r2SCAN gives Ti2N2O (P-3m1) a ΔEf of -1.95 eV per atom.

r2SCAN+rVV10 gives C3H9NOSi (P21/c) an electron effective mass of 2.70 m_e.

PBEsol predicts that KNi2Se2 (I4/mmm) (at 8 GPa) has a cell length a of 3.784 Å, a c-axis lattice parameter of 11.83 Å, a volumetric mass density of 6.166 g cm⁻³, an average nearest-neighbor distance ⟨dNN⟩ of 2.472 Å, a shortest Ni–neighbor distance in the first coordination shell of 2.306 Å and a longest Ni–neighbour distance in the first coordination sphere of 2.306 Å. Experiment gives KNi2Se2 (ThCr2Si2-type tetragonal, I4/mmm) at ambient pressure a = 3.893, c = 13.316 Å (15 K, neutron powder diffraction).

r2SCAN+rVV10 predicts that VTe2 (R3m) has a density of states at the Fermi level of 0.11 per eV per atom.

HSE06 gives BiPd2F11 (I4/mcm) a calculated bandgap energy of 2.78 eV.

r2SCAN gives BiRh3O6 (Cmmm) a N(EF) including spin-orbit coupling of 0.41 per eV per atom.

r2SCAN shifted to the HSE06 gap gives meisserite (Na5UO2(HSO4)(SO4)3·H2O) a threshold energy for direct absorption of 1 per micrometer of 4.13 eV, a calculated excess of the optical onset over the energy gap of 0.21 eV, a threshold energy for direct absorption of 10 per micrometer of 4.43 eV, an optical absorption coefficient for vertical transitions at a wavelength of 589 nm of 0.00 per μm and an ideal PCE at 0.5 μm absorber thickness (direct transitions only) of 0.0 %.

HSE12s+SOC gives TaNb3Se2 (P4mm) (+1.5% biaxial strain in the (001) plane) a DOS near EF (about ±0.2 eV) of 0.492 states/eV per atom.

r2SCAN with HSE06 band edges gives a substitutional Cl impurity at the O site in Nd(IO3)3 (P21/c) (site 4e at 0.33 0.59 0.88) (remark: further charges may be stable; 4f levels left out) a (+1/−1) CTL above the VBM of 2.55 eV and a (+1/−1) CTL below the CBM of 2.36 eV.

r2SCAN+rVV10 gives C5H5N5O5 (C2/c) a ⟨V_Bader⟩(C) of 7.6 Å^3, a ⟨V_Bader⟩(H) of 2.9 Å^3, a ⟨V_Bader⟩(O) of 14.8 Å^3 and a ⟨V_Bader⟩(N) of 10.3 Å^3.

r2SCAN+U predicts that olivine-type CoPO4 has a Co phonon band center of 231 cm⁻¹, a P phonon band center of 617 cm⁻¹ and an O phonon band center of 514 cm⁻¹.

r2SCAN+rVV10 gives Ca3AsP (P21/c) an electron effective mass of 0.70 m_e.

r2SCAN gives ScPtAu2 (I4/mmm) an ωp of 4.82 eV, an rms band velocity at the Fermi level of 6.06 ×10⁵ m/s, a ρ0λ product of 14.5 ×10⁻¹⁶ Ω m², a lowest Drude plasma frequency of 4.66 eV, a maximum plasma frequency of 4.90 eV and a best-axis ρλ of 13.9 ×10⁻¹⁶ Ω m².

GFN1-xTB (tight binding) predicts that InAlP2 (P-4m2) has a lowest zone-center optical phonon frequency (negative if imaginary) of 53.98 cm⁻¹.

PET-OMat-S (machine-learned potential) predicts that V4MnOs5 (Amm2) has an isotropic aggregate VS of 2.767 km/s and a Debye temperature (elastic) of 382.7 K.

r2SCAN predicts that Ag2CdSiSe2S2 (C2) has a powder SHG coefficient of 11.5 pm/V, a maximum SHG coefficient d for parallel pump and harmonic polarizations of 20.4 pm/V and a Miller's delta of 0.070 pm/V.

r2SCAN predicts that Pd3Pt2Au (P4/mmm) has a platinum site moment of 0.29 μB.

r2SCAN predicts that BaMgZn (P4/nmm) has an intrinsic resistivity at 300 K of 28.6 micro-ohm cm.

r2SCAN predicts that Sc4RuPd2Sn (R-3m) has an imaginary part of the dielectric constant due to interband transitions at 0.5 eV of 112, an imaginary part of the dielectric constant due to interband transitions at 0.75 eV of 61, an imaginary part of the dielectric constant due to interband transitions at 1 eV of 27, an imaginary part of the dielectric constant due to interband transitions at 1.25 eV of 16, an imaginary part of the dielectric constant due to interband transitions at 1.5 eV of 11 and an imaginary part of the dielectric constant due to interband transitions at 2 eV of 10.

r2SCAN+U+rVV10 gives V3SBr7 (Cm) a me* along b of 7.7 m_e, a me*[100] of 7.8 m_e and a c-axis electron effective mass of 25 m_e.

r2SCAN+SOC predicts that p-type transport in In2O(PO4) (P-1) has a thermopower at 300 K for a doping level of 1e+18 cm⁻³ of 705 μV/K, a thermopower at 300 K for a doping level of 1e+19 cm⁻³ of 507 μV/K, a thermopower at 300 K for a doping level of 1e+20 cm⁻³ of 311 μV/K and a thermopower at 300 K for a doping level of 1e+21 cm⁻³ of 126 μV/K.

r2SCAN with HSE06 band edges predicts that the Si (111)/Ni2Si interface, with Ag segregated at the interface (remark: this method failed its lab check) has an n-SBH of 0.57 eV and a p-SBH of 0.55 eV.

r2SCAN+rVV10 gives Fr2SnS4 (C2/m) a ⟨V_Bader⟩(Fr) of 43.4 Å^3, a ⟨V_Bader⟩(Sn) of 19.1 Å^3 and a ⟨V_Bader⟩(S) of 34.1 Å^3.

r2SCAN with HSE06 band edges gives a vacant Sr site in beta-Sr2SiO4 (P21/c) (site 4e at 0.31 0.16 0.08) (remark: further charges may be stable) a (−1/−2) CTL above the VBM of 1.95 eV and a (−1/−2) CTL below the CBM of 4.38 eV.